Al-doped Ti5Si3(0001)/Si(111) interface (Al on Si site), 2D concentration of 1.95×10¹⁴ atoms per cm² / DFT-r2SCAN (remark: another sort of site lies lower; an idealized interface; this method failed its lab check) / electron barrier height: 0.59 eV / Schottky barrier height to p-type material, φ_Bp: 0.19 eV
rhombohedral Ta2Nb5Co6 (space group R-3m, rhombohedral) / DFT-r2SCAN / EFG V_zz (Ta): 23.7 ×10²¹ V/m² / η_Q(Ta): 0.06 / absolute value of eQV_zz/h at the tantalum nucleus: 1814 MHz / highest Ta NQR frequency: 389 MHz / EFG V_zz (Co): 1.63 ×10²¹ V/m² / η_Q(Co): 0.72
Co2PtSb6 (space group P-31m) / DFT-r2SCAN / optical dielectric constant (real part, 633 nm): 17 / imaginary part of the dielectric constant at a wavelength of 633 nm: 33
tetragonal Zr8In4Al3Ga (space group I4/mmm, tetragonal) / DFT-PBEsol / calculated bandgap: 0.00 eV
cubic CdZn3Se4 (space group P-43m, cubic), nitrogen replacing selenium, at the allowed chemical potentials that minimize its formation energy / r²SCAN with HSE06 band edges / energy of defect formation with the Fermi level at the gap centre: 2.21 eV
hexagonal Mg14InBi (space group P-6m2, hexagonal), lithium replacing magnesium (next to 1 Bi, 1 In and 10 Mg), site fraction 1/42 / DFT-r2SCAN (remark: doubtful) / DOS near E_F (about ±0.4 eV): 0.372 states/eV per atom
tetragonal magnesium germanium phosphide (space group I-42d, tetragonal) / AMSET without the carriers' screening of phonons (r²SCAN's bands fitted to HSE06's, with spin-orbit coupling) / electron mobility at 900 K (AMSET): 45 cm² V⁻¹ s⁻¹ / n-type PF_max at 900 K calculated with AMSET: 36.1 μW/(cm K²) / S (AMSET, n_e = 10¹⁹ cm⁻³, T = 900 K): -436 μV/K / peak n-type ZT at 900 K with an assumed lattice thermal conductivity: 1.48 / electron mobility μ_e at 900 K along the second-highest-mobility axis (AMSET): 42 cm² V⁻¹ s⁻¹ / intrinsic electron–polar-phonon scattering rate at 900 K: 75.8 per ps
tetragonal double perovskite strontium zinc tungstate / DFT-HSE06 / magnetic moment per atom: 0.00 μB/atom
monoclinic Li2ThCl8 (space group C2/m, monoclinic) / r²SCAN+rVV10 / monolayer electron affinity χ: 5.35 eV / vertical distance between the top and bottom atoms of a layer: 3.52 Å / bulk interlayer spacing: 5.00 Å / shortest interatomic distance between layers: 3.57 Å
CaB2Te4 (space group Cccm) / SevenNet-0 (machine-learned potential) / V/N: 27.2 Å3/atom
KNiPS4 (space group P42/mnm) / DFT-r2SCAN / r2SCAN band gap before spin-orbit correction: 1.20 eV
cubic Cs2AgGaF6 (space group Fm-3m, cubic) / DFT-r2SCAN / number of electrons in occupied 5p states per Cs atom: 5.9 / normalized first moment of the occupied Cs 5p projected density of states about the VBM: -5.98 eV / number of electrons in occupied 4d states per Ag atom: 10 / normalized first moment of the occupied Ag 4d projected density of states about the VBM: -0.74 eV / number of electrons in occupied 4s states per Ga atom: 0.4 / normalized first moment of the occupied Ga 4s projected density of states about the VBM: -6.46 eV
tetragonal Fe3Ir4 (space group I4/mmm, tetragonal) / DFT-PBEsol / current-weighted MFP at 300 K: 2.8 nm / current spin polarization (majority spin positive): 17 %
monoclinic Ca8CdTl2 (space group C2/m, monoclinic) / DFT-r2SCAN / unscreened plasma frequency: 1.75 eV / square root of the mean-square Fermi velocity: 3.59 ×10⁵ m/s / ρ_0 × λ: 60.5 ×10⁻¹⁶ Ω m² / minimum unscreened plasma frequency: 1.20 eV / ω_p,max: 2.10 eV / ρλ along the most favorable axis: 42.4 ×10⁻¹⁶ Ω m²
monoclinic SrAgBiSe3 (space group P21/m, monoclinic) / r²SCAN+rVV10 / electron effective mass along b: 0.14 m_0 / effective electron mass at 3° to the a direction: 0.38 m_0 / electron mass 3° off the ab-plane normal: 7.8 m_0
FeCmTeO6 (space group P-31c) / r²SCAN+U / absolute value of the spin moment μ_S at the Fe site (SOC included): 4.01 Bohr magnetons / abs(m_s) on Cm (SOC): 6.27 Bohr magnetons / net spin moment with SOC: 1.84 μB per formula unit
delafossite LuAgO2 (space group R-3m), electrons / HSE06 + SOC / peak relaxation-time-normalized power factor at 300 K: 3.5 ×10¹⁰ W/(m K² s) / peak relaxation-time-normalized power factor at 600 K: 9.5 ×10¹⁰ W/(m K² s) / peak relaxation-time-normalized power factor at 900 K: 17 ×10¹⁰ W/(m K² s)
orthorhombic praseodymium indate (space group Pnma, orthorhombic), interstitial indium / r²SCAN with HSE06 band edges (remark: further charges may be stable) / zero-phonon line (ZPL) for hole capture at q = +1: 2.81 eV / Franck–Condon relaxation energy on hole trapping by the +1 charge state: 1.07 eV / ⟨ħω⟩ (h⁺ capture, initial q = +1): 46 meV / crossing-point barrier for nonradiative multiphonon hole capture by the center in charge state +1: 0.70 eV / PL band maximum ħω_max for radiative capture of a VBM hole in charge state +1: 1.73 eV / PL band width W(300 K) for hole capture by the +1 state: 0.62 eV
cubic Hf6SnSi (space group Pm-3, cubic) / DFT-PBEsol / Poisson's ratio (Voigt–Reuss–Hill average): 0.323 / polycrystalline P-wave velocity: 3.848 km/s / transverse wave speed c_T in a polycrystalline solid: 1.967 km/s / Debye characteristic temperature from elastic data: 241.9 K
hexagonal vanadium digermanide (space group P6222, hexagonal) / DFT-r2SCAN / V/N: 14.5 Å3/atom
monoclinic Na3BiNp2Se6 (space group C2/m, monoclinic) / r²SCAN+rVV10 / E above hull: 2 meV atom⁻¹ / cohesive energy: 4.11 eV/atom / crystal density: 6.37 g/cm3 / ΔH_f (incl. SOC): -1.348 eV/atom
MnVW4Se12 (space group P-6) / r²SCAN+rVV10 / shear modulus G: 32 GPa / E-modulus: 78 GPa
hexagonal CaLaGa (space group P63/mmc, hexagonal) / r²SCAN+rVV10 / K_0: 44 GPa
monoclinic CaLaMgTaO6 (space group Pc, monoclinic) / DFT-r2SCAN / RI for light linearly polarised in the direction θ = 22° (from z), φ = 180° (from x): 2.027 / refractive index n_b (E ∥ b): 2.036 / RI for light linearly polarised in the direction θ = 68° (from z), φ = 0° (from x): 2.054
orthorhombic Ba4SrAu2 (space group Ima2, orthorhombic) / DFT-r2SCAN / net spin moment with SOC: 0.45 μB per formula unit
cubic Ba2BiMgO6 (space group Fm-3m, cubic) / DFT-r2SCAN / magnetic moment per atom: 0.10 μB/atom
monoclinic Zr5TiRh6 (space group C2/m, monoclinic) / DFT-r2SCAN / resistivity–mean free path product along the worst axis: 40.6 ×10⁻¹⁶ Ω m²
trigonal BiScTeO6 (space group P-31c, trigonal), (10-12) face, O termination above O and O / DFT-r2SCAN / surface formation energy: 0.85 J/m2
hexagonal NbPtGe (space group P-6m2, hexagonal), (11-20) face, t_film = 8.6 Å / MS-PBEl / calculated bandgap: 0.00 eV [measured: bulk NbPtGe (Pnma): band gap 0 eV (metallic, no gap)]
YRuGe3 (space group I4mm) / DFT-PBEsol / lowest optical phonon frequency at Γ (imaginary shown as negative): 100.2 cm-1
stannite Ag2CdSnSe4 / r²SCAN+rVV10 / pressure coefficient of the highest-frequency mode: 5.5 cm-1/GPa / Grüneisen constant of the highest-frequency vibration: 1.26 / minimum mode Grüneisen parameter for frequencies at or above 50 cm-1: -1.2 / bulk modulus: 53 GPa
cubic YMgAuZn (space group F-43m, cubic) / DFT-r2SCAN / unscreened Drude plasma energy: 5.40 eV / first (lowest) plasmon energy: 12.79 eV / −Re(ε)/Im(ε) at a wavelength of 633 nm: 0.50 / solar absorptance of an opaque sample: 38 % / luminous transmittance T_lum for a 10 nm thin film: 40 % / average interband contribution to Im(ε) in the 800–2500 nm range: 33